With r2SCAN, we obtain for TlEu(CO3)2 (space group C2/c) a volume of 14.1 A^3/atom.
With HSE06 + spin-orbit coupling, we obtain for the Si0.03125Ge0.96875/ZnS0.5Te0.5 heterojunction on Ge(110) an E_v(Si0.03125Ge0.96875) - E_v(ZnS0.5Te0.5) of 1.060 eV, a theoretical energy gap of Si0.03125Ge0.96875 of 0.724 eV and a theoretical energy gap of ZnS0.5Te0.5 of 2.200 eV.
Calculations on ordered In0.6Al0.4P0.8Sb0.2 (space group R3m) (biaxial ε_∥ = +4.5%, (0001) plane) with r²SCAN+rVV10 (remark: doubtful: the gap is so narrow that the bands may be crossed or inverted) yield a theoretical minimum vertical band gap of 0.098 eV.
Calculations on KAgZnS2 (space group P2/c) (in the KAgCdS2 lattice) with AM05 yield a theoretical band gap of 2.01 eV.
With LDA, we obtain for HfNb2TiC4 (space group P2/m) an E_form of -0.82 eV per atom.
With HSE06 + spin-orbit coupling, we obtain for negative charge carriers (e⁻) in K3SiF7 (space group P4/mbm) a thermoelectric power (TEP) at 900 K with doping of 1e+18 per cubic centimetre of -558 μV K⁻¹, a thermoelectric power (TEP) at 900 K with doping of 1e+19 per cubic centimetre of -361 μV K⁻¹ and a thermoelectric power (TEP) at 900 K with doping of 1e+20 per cubic centimetre of -176 μV K⁻¹.
With r2SCAN, we obtain for K2ZnCr4O14·2H2O (space group P-1) a frequency of the highest polar LO mode of 3554 cm⁻¹.
With r²SCAN with HSE06 band edges, we obtain for a S-on-In antisite defect (S_In) in RbIn5S8 (space group C2/m) (Wyckoff position 4i (0.21, 0, 0.84), at the chemical potential limit that most favours the defect) (remark: further charges may be stable) a formation energy at the VBM for charge state +1 of -0.01 eV, a formation energy at the VBM for charge state 0 of 1.50 eV and a formation energy at the VBM for charge state -1 of 2.91 eV.
Calculations on F-43m CdSe(110) on Fd-3m La2Hf2O7(110) with r²SCAN+rVV10 with HSE06 band edges yield an E_v(CdSe) - E_v(La2Hf2O7) of 1.45 eV and an E_c(CdSe) - E_c(La2Hf2O7) of -3.06 eV.
Calculations on WMo2Se2S4 (space group P3m1) with HSE06 yield a theoretical minimum direct band gap of 0.98 eV, a theoretical SOC-corrected band gap of 0.68 eV and a theoretical min. direct gap (incl. SOC) of 0.68 eV.
With a model fitted to full electron-phonon transport (PBEsol, on bands fitted to HSE06's, with spin-orbit coupling), we obtain for CdSiP2 (space group I-42d) a maximum n-type power factor (direction-averaged, from a model fitted to full matrix elements) of 14 μW/(cm K²).
With r2SCAN, we obtain for SrLa2Ga6 (space group P6/mmm) a volume of 24.4 A^3/atom.
Calculations on ZrMoS4 (space group Pm) (biaxial ε_∥ = +1.5%, (001) plane) with r²SCAN+D3(BJ) (remark: without LO-TO splitting) yield an ω_max(Γ) of 386 cm⁻¹.
Calculations on FeIr3 (space group Pm-3m) with r2SCAN yield a real part of the relative permittivity at 633 nm of -23 and an ε_2 at 633 nm of 46.
With BEEF-vdW, we obtain for In6GaSn2 (space group C2/m) (remark: doubtful) an electronic DOS in a window of about ±0.2 eV centered on the Fermi energy of 0.414 states/eV per atom.
With HSE06, we obtain for a neutral Mg-on-Hf antisite in Mg3Hf2TaN6 (space group C2/m) (36-atom cell, from the pure elements) (remark: doubtful: it includes the strain energy of another functional's geometry) a ΔE_f of 0.98 eV.
With r2SCAN, we obtain for RuGa6 (space group Cmcm) an absorption cross section per unit volume of a small sphere in water from 400 to 700 nm of 7.7 μm²/μm³ and an absorption cross section per unit volume of a small sphere in water from 700 to 1350 nm of 2.8 μm²/μm³.
With r²SCAN + spin-orbit coupling, we obtain for electrons in KNOF2 (space group Pnma) (remark: The electrons are so heavy that they may hop rather than move in bands, which the calculation assumes) a thermoelectric power (TEP) at 300 K with doping of 1e+18 per cubic centimetre of -747 μV K⁻¹, a thermoelectric power (TEP) at 300 K with doping of 1e+19 per cubic centimetre of -549 μV K⁻¹, a thermoelectric power (TEP) at 300 K with doping of 1e+20 per cubic centimetre of -352 μV K⁻¹ and a thermoelectric power (TEP) at 300 K with doping of 1e+21 per cubic centimetre of -162 μV K⁻¹.
Calculations on ordered Hf0.5Zr0.5PS (space group Imm2) with r2SCAN yield a free-carrier plasma frequency of 1.78 eV, a v_F,rms of 3.76 ×10⁵ m/s, a ρλ of 63.6 ×10⁻¹⁶ Ω m², a smallest intraband plasma frequency of 0.81 eV, a plasma frequency along the direction where it is highest of 2.83 eV and a ρλ along the most favorable axis of 27.2 ×10⁻¹⁶ Ω m².
Calculations on ScMgTiB6 (space group P6mm) with linear response in r²SCAN yield a λ_ep of 0.25.
With r2SCAN, we obtain for LaMg2CrH8 (space group P-3m1) a VB1–VB2 splitting in the spin channel of the VBM of 0.57 eV.
With r²SCAN + spin-orbit coupling, we obtain for V6Ni16Si7 (space group Fm-3m) a magnetocrystalline anisotropy K of -0.13 MJ/m³, a magnetocrystalline anisotropy energy of -0.045 meV per magnetic atom and a spin magnetization of 0.12 T.
Experimentally, Bi2TeSe2 (R-3m) has a volume of 29.43 Å³/atom (diffraction). Calculations on skippenite (Bi2TeSe2) with HSE06+D3 yield a volume of 28.9 A^3/atom.
With r2SCAN, we obtain for Ni2AuIn (space group Fm-3m) a free-carrier plasma energy without interband screening of 6.22 eV, an energy of the lowest plasmon mode of 12.28 eV, a plasmonic FOM (−Re ε/Im ε) at 633 nm of 0.32, a solar absorptivity of the opaque material of 39 %, a VLT (10 nm film) of 37 % and an interband ε_2 averaged over 800–2500 nm of 18.
Calculations on YAlCO (space group P6_3mc) (temperature: 300 K) with r2SCAN yield a κ_L of 20 W m-1 K-1, an isotopically pure κ_ph of 20 W m-1 K-1, a κ_ph with boundary scattering for 100 nm grains of 10 W m-1 K-1, a lattice thermal diffusivity α_L of 8.8 mm²/s, a constant-volume heat capacity of 2.32 MJ/(m³ K) and a mode-heat-capacity-weighted average anharmonic linewidth as a percentage of frequency of 1.3.
With r²SCAN+rVV10, we obtain for Fr2NaInAs2 (space group Ibam) an unsigned quadrupole coupling constant (QCC) of As of 100 MHz and a max. NQR freq. (As) of 50.1 MHz.
When HfAl3 (I4/mmm) is measured, the density is 6.31 g/cm³ (X-ray). Calculations on D023 HfAl3 with rev-vdW-DF2 yield a density of 6.33 g/cm³, an energy above the convex hull of competing phases of -67 meV per atom and a total DOS at the Fermi energy of 0.29 per eV per atom.
With r²SCAN with HSE06 band edges, we obtain for a Na-on-Ca antisite defect (Na_Ca) in devitrite (Na2Ca3Si6O16) (2i site at (0.47, 0.62, 0.62)) (remark: further charges may be stable) a N_unpaired (q = 0) of 1 and a N_unpaired (q = -1) of 0.00.
Calculations on C8H4N4S2 (space group P2_1/c) with r²SCAN+rVV10 yield a minimum C–H interatomic distance of 1.08 angstrom, a minimum C–N interatomic distance of 1.32 angstrom and a minimum C–S interatomic distance of 1.76 angstrom.
With r2SCAN, we obtain for Co4Si (space group I4/m) (uniaxial strain ε = -1.5% along [001]) a volume of 10.8 A^3/atom.
With HSE06, we obtain for AgCdSn (space group I4mm) a wavenumber of the lowest-lying optical phonon at the Brillouin zone centre (negative if imaginary) of 25.15 cm⁻¹.
With HSE06, we obtain for MnTiS4 (space group P2/m) a theoretical band gap of 0.53 eV.